Simulation summary

lithium magnesium palladium antimonide LiMgPdSb (F-43m), (100) surface by r2SCAN+rVV10 → E_surf 0.78 J m⁻²
rubidium potassium thallium telluride Rb2KTlTe4 (Pm) by r2SCAN+rVV10 → calculated density 5.22 g/cc, energy relative to competing phases 14 meV per atom, E_coh 2.69 eV/atom
gallium (Cmcm) by DFT-r2SCAN → calculated density 6.39 g/cc, E_coh 2.76 eV/atom, D(EF) 0.307 per eV per atom; vs observed: Ga (orthorhombic, Cmce): density 5.9 g/cm³ (293 K); Ga (pseudotetragonal, Cmce): cohesive energy 64.9 kcal/mol (heat of sublimation)
calcium palladium hydride CaPdH (P4/mmm) by PBEsol with the coupling to phonons → Sommerfeld coefficient 2.85 mJ/(mol K²)
cubic perovskite barium stannate, at a pressure of 5 GPa by rigid-ion Morse (force field) → average volume per atom 13.6 Å^3/atom; vs observed: BaSnO3 (Pm-3m) at ambient pressure: volume 13.87 Å³/atom (diffraction)
potassium hexaiodotechnetate(IV) (Fm-3m) by DFT-r2SCAN → heat of formation -0.90 eV/atom
Cu2 P5 Si3 (Imm2) by DFT-r2SCAN → net magnetization 0.00 Bohr magnetons per atom
rubidium platinum telluride Rb2PtTe2 (Immm), temperature: 300, bands: hse06, carriers: holes, doping: 19 by strained cells' levels (r2SCAN, without spin-orbit coupling) → valence-band deformation potential 1.0 eV
TiAgCuW (P4mm) by DFT-PBEsol → calculated density 11.23 g/cc, mean nearest-neighbor separation 2.685 Å, lattice parameter a 2.700 Å, c-axis length 8.176 Å, mean W-site bond distance (CN = 12) 2.750 Å
potassium nickel tin oxide KNiSnO4 (C2/m) by DFT-r2SCAN → heat of formation -1.58 eV/atom
half-Heusler TaFeSb by DFT-PBEsol → frequency of the lowest Γ-point optical mode (negative values denote imaginary frequencies) 184.1 cm⁻¹, ε∞ (isotropic average) 20.99, lattice thermal conductivity (κxx + κyy + κzz)/3 at 300 K 28.92 W/m-K, Tr(κL)/3 at 300 K with zero isotopic mass variance 29.14 W/m-K, n∞ (orientational average) 4.582, double refraction (ne − no) 0.000; vs observed: thermal conductivity 8.8 W/(m K) (polycrystal, 295 K, laser flash)
C2 Cl4 Na3 Y3 (P-3m1) by DFT-r2SCAN → theoretical minimum direct band gap 0.73 eV